[DFT (r2SCAN)] SrTc2O6 (space group #136): energy of formation = -1.88 eV/atom
[DFT (PBE)] PaCo3B2 (space group #191): energy of formation = -0.55 eV/atom
[DFT (PBE)] YNi5 (space group #216), no spin: energy of formation = -0.20 eV/atom; vs experiment: YNi5 (P6/mmm): formation enthalpy -0.3534 eV/atom (298 K, experimental value quoted from Pasturel et al.)
[r2SCAN+rVV10] Si2O3Br2 (space group Cmcm): energy of formation = -2.22 eV/atom
[DFT (r2SCAN)] sodium ditungstate (space group #64): energy of formation = -2.34 eV/atom; vs experiment: formation enthalpy -2401 kJ/mol
[DFT (PBE)] Ba2MnTaO6 (space group #139): energy of formation = -2.68 eV/atom
[r2SCAN+U+rVV10] chromium antimonate (space group #113): energy of formation = -2.00 eV/atom
[DFT (PBE)] NbPtAl2 (space group #225): energy of formation = -0.44 eV/atom
[rev-vdW-DF2] bismuth trifluoride (space group #185): energy of formation = -2.52 eV/atom; vs experiment: BiF3 (phase not stated): formation enthalpy -900 kJ/mol (298 K)
[DFT (PBE)] KTaH6 (space group P-4m2), no spin: energy of formation = 0.05 eV/atom
[r2SCAN+rVV10] NaAgAl2Cl8 (space group #82): energy of formation = -1.70 eV/atom
[r2SCAN+U] Li3FeIn2O6 (space group #12): energy of formation = -1.96 eV/atom
[PET-OMat-S (machine-learned potential)] PdAgSn2 (space group #164): energy of formation = -0.24 eV/atom
[r2SCAN+rVV10] GdNiRhSi2 (space group #119): energy of formation = -0.97 eV/atom
[DFT (r2SCAN)] Rb2Br3ClF2 (space group #99): energy of formation = -1.50 eV/atom
[DFT (PBE)] ordered W0.5Mo0.5Si2 (space group #12): energy of formation = -0.42 eV/atom
[DFT (r2SCAN)] copper disulfide (space group #58): energy of formation = -0.19 eV/atom
[DFT (r2SCAN)] Lu2Co3Al (space group #166): energy of formation = -0.30 eV/atom
[DFT (r2SCAN)] BaPa2Ir3 (space group #63): energy of formation = -0.75 eV/atom
[hybrid DFT (HSE06)] K3SbO4 (space group #13): energy of formation = -1.52 eV/atom
[r2SCAN+U] Ni3CoO4 (space group I4/mmm): energy of formation = -1.23 eV/atom
[HSEsol] TlAlTe2 (space group #140): energy of formation = -0.54 eV/atom
[DFT (r2SCAN)] Sr2Zn2HfN4 (space group #166): energy of formation = -0.93 eV/atom
[r2SCAN+D3] alpha-titanium nitride bromide (space group #59): energy of formation = -1.61 eV/atom